Simulation summary

formula & space group & method & remark & result & lab value \\
\hline
cubic FeCoGaGe & #216 & hybrid DFT (HSE06) & - & calculated electronic band gap 0.00 eV & - \\
clinopyroxene SrMnGe$_2$O$_6$ & - & hybrid DFT (HSE06) & - & net magnetization 0.00 μB/atom & - \\
monoclinic KSb$_2$ & #12 & r2SCAN+SOC & The undoped crystal's own electrons and holes change the coefficient by 10 μV/K or more up to 10¹⁹ per cm³ at 600 K and up to 10²⁰ at 900 K, and the second set's often at heavier doping and lower temperature too. Those values, of which some even have their sign reversed, hang on the gap, and on giving electrons and holes the same relaxation time. r2SCAN usually makes a gap too narrow. HSE06 gives these bands a gap of 0.64 eV & thermopower S (undoped, T = 300 K) -375 μV/K; thermopower S (undoped, T = 600 K) -193 μV/K; thermopower S (undoped, T = 900 K) -134 μV/K & - \\
Ti6SnSb & Pm-3 & DFT (r2SCAN) & - & logarithmic volume derivative of the magnetic moment 0.97; bulk modulus 117 GPa & - \\
V7S8 & P-1 & DFT (r2SCAN) & - & C24 5.3 GPa; C25 4.4 GPa; C26 -0.1 GPa; C34 -0.2 GPa; C35 0.9 GPa; C36 -1.2 GPa & - \\
orthorhombic RbLiCmO$_3$ & #63 & DFT (r2SCAN) & - & formation energy with SOC -2.421 eV per atom; Fermi-level density of states g(E$_F$) in the presence of SOC 0.24 per eV per atom & - \\
KBaUCl6 & P-31c & hybrid DFT (HSE06) & - & largest sphere-integrated U moment magnitude 2.72 μB & - \\
hexagonal Na$_2$Be$_2$PAs & #187 & DFT-PBEsol & - & elastic Debye temperature θ$_D$ 474.4 K & - \\
rhombohedral Sr$_3$Ce$_3$NpN$_8$ & #166 & r2SCAN shifted to the HSE06 gap & - & ordinary refractive index at 589 nm 2.88; index of refraction for c-polarized light (589 nm) 2.47 & - \\
tetragonal BaPdIn$_6$ & #123 & r2SCAN with the coupling to phonons & - & electronic heat capacity coefficient calculated with r2SCAN, after any correction for spin-orbit interaction 7.92 mJ/(mol K²) & - \\
tetragonal Ag$_2$MgGeS$_4$ & #121 & hybrid DFT (HSE06) & - & calculated smallest direct gap 2.368 eV; direction-averaged hole mass m$_h$ (harmonic mean) 2.512 m₀ & - \\
monolayer PtSeS stacked on monolayer PtSeTe & - & r2SCAN+rVV10 & - & binding energy E$_b$ 15.7 meV Å⁻²; interlayer distance 3.46 Å; interfacial dipole step ΔV 0.410 eV & - \\
KZn4P3 & R-3m & HSE06+SOC & - & intrinsic σ/τ at 600 K 0.00016 ×10¹⁸ per Ω m s; intrinsic σ/τ at 900 K 0.013 ×10¹⁸ per Ω m s & - \\
triclinic RbCoMnCl$_6$ & #1 & r2SCAN+U+rVV10 & - & m$_e$* 10.00 m₀ & - \\
orthorhombic CsSmCdSe$_3$ & #63 & rVV10 & - & a 4.368 Å; b-axis length 15.810 Å; unit-cell edge length c 11.362 Å & a = 4.3, b = 15.779, c = 11.201 Å (153 K, diffraction, on the paper's own axes) \\
orthorhombic Pb$_2$HgF$_6$ & #71 & DFT (r2SCAN) & - & slope of E$_g$ versus pressure -2.5 meV/GPa; calculated volumetric deformation potential of the energy gap 0.21 eV; calculated hydrostatic deformation potential of the lowest direct gap (dE/d ln V) -1.03 eV; bulk modulus 81.7 GPa & - \\